rubidium hexaiodoplatinate in P4/mnc, tetragonal / r2SCAN+rVV10 / computed direct band gap 0.90 eV; vs measured: Rb2PtI6 (Fm-3m): optical gap 1.33 eV (powder)
TeO2 in P-421m / r2SCAN+rVV10 / computed electronic band gap 3.0 eV; vs measured: TeO2 (amorphous): optical gap 3.79 eV (UV optical absorption)
ordered NaI<sub>0.5</sub>Cl<sub>0.5</sub> in P4/mmm, tetragonal / DFT-PBEsol / Hill-averaged shear modulus G<sub>H</sub> 10.78 GPa / VRH-averaged elastic modulus E 27.33 GPa / maximum phonon frequency at Γ (simulation cell) 195.1 cm⁻¹ / Poisson's ratio (Voigt–Reuss–Hill average) 0.267 / longitudinal sound speed in the polycrystalline material 3.325 km/s / polycrystalline transverse sound velocity 1.874 km/s
TiSiN in I4<sub>1</sub>md, tetragonal / DFT-PBEsol / volume 11 A^3/atom
BiPb<sub>3</sub>Te<sub>5</sub> in P3m1, trigonal / DFT-r2SCAN / ΔE<sub>f</sub> -0.4 eV per atom
HgB<sub>2</sub>S<sub>4</sub> in R-3, rhombohedral / r2SCAN+rVV10 / volume 24 A^3/atom
BiPbNaCl<sub>6</sub> in P-6, hexagonal / r2SCAN+rVV10 / ρ 5.19 g/cm3 / atomization energy per atom 3.06 eV per atom
zinc-blende beryllium sulfide in F-43m, cubic / DFT-PBE / orientationally averaged effective hole mass (harmonic average) 0.455 m_0
potassium hexafluorohafnate in P-3, trigonal / r2SCAN+rVV10 / ρ 4.51 g/cm3 / energy relative to competing phases 34 meV per atom / atomization energy per atom 5.26 eV per atom; vs measured: K2HfF6 (C2/c): density 4.76 g/cm³
CdBa in Pm-3m, cubic / AM05 / volume 35 A^3/atom
Mo<sub>2</sub>WTa in Cmm2, orthorhombic / DFT-r2SCAN / ΔE<sub>f</sub> -0.1 eV per atom
LiZnAl in Imma / r2SCAN, from the optical spectrum / plasma frequency ω<sub>p</sub> of the free electrons 5.26 eV
AuKS in Cmcm, orthorhombic / r2SCAN+rVV10 / ρ 5.64 g/cm3 / energy relative to competing phases -22 meV per atom / atomization energy per atom 3.45 eV per atom
GaInScN<sub>3</sub> in P3m1, trigonal / DFT-PBE / electron effective mass 0.37 m_0
NbCrLiO<sub>4</sub> in P4<sub>3</sub>22, tetragonal / HSE03 / highest spin magnetic moment among all atomic sites 2.665 Bohr magnetons
LaCH in C2/m / DFT-r2SCAN / ΔE<sub>f</sub> -0.5 eV per atom
KCoFeS2 in C222 / DFT-r2SCAN / maximum local magnetic moment 3.11 Bohr magnetons / J<sub>s</sub> 0.00 T / energy advantage of parallel spin alignment over the best alternative arrangement -11 meV per magnetic atom
AlReSi in Fdd2, orthorhombic / DFT-HSE06 / computed direct band gap 1.24 eV
BaBiF6 in Cmme / DFT-r2SCAN / magnetization M 0.0 μB per atom
gamma-CuTi-type AgZr, uniaxial [110] strain of +2.4% / PET-MAD-S 1.6 (machine-learned potential) / strain energy per atom 4.568 meV per atom / axial stress under uniaxial loading (tensile positive) 3.086 GPa
hexagonal close-packed rhenium, at a pressure of 2.5 GPa / DFT-PBEsol / near-Fermi-level density of states (DOS, window half-width ≈ 0.2 eV) 0.783 states/eV per atom / direction-averaged Drude plasma frequency 7.805 eV / free-carrier plasma energy in the ab plane 7.180 eV / intraband plasma energy for polarisation parallel to the c axis 8.926 eV / orientation-averaged ρλ product 5.779 10⁻¹⁶ Ω m² / ρ<sub>0λ</sub> within the basal plane 6.793 10⁻¹⁶ Ω m²
Cr3NiH4 in P4/mmm, no spin / DFT-r2SCAN / computed electronic band gap 0.0 eV
TaOI<sub>2</sub> in Pmma, orthorhombic / r2SCAN+rVV10 / magnetization M 0.0 μB per atom
MnReV in I4mm, tetragonal, double counting: fixed, kelvin: 600 / PBEsol+DMFT at 600 K with a fixed double counting, paramagnetic / E<sub>g</sub> (DMFT, paramagnetic) 0.0 eV / mass enhancement m*/m from DFT+DMFT 1.8 / DMFT electronic specific heat coefficient per formula unit 16.9 mJ/(mol K²) / largest long-lived local moment along one axis in paramagnetic DMFT 1.1 Bohr magnetons / maximum instantaneous local moment along a single axis (DMFT) 2.30 Bohr magnetons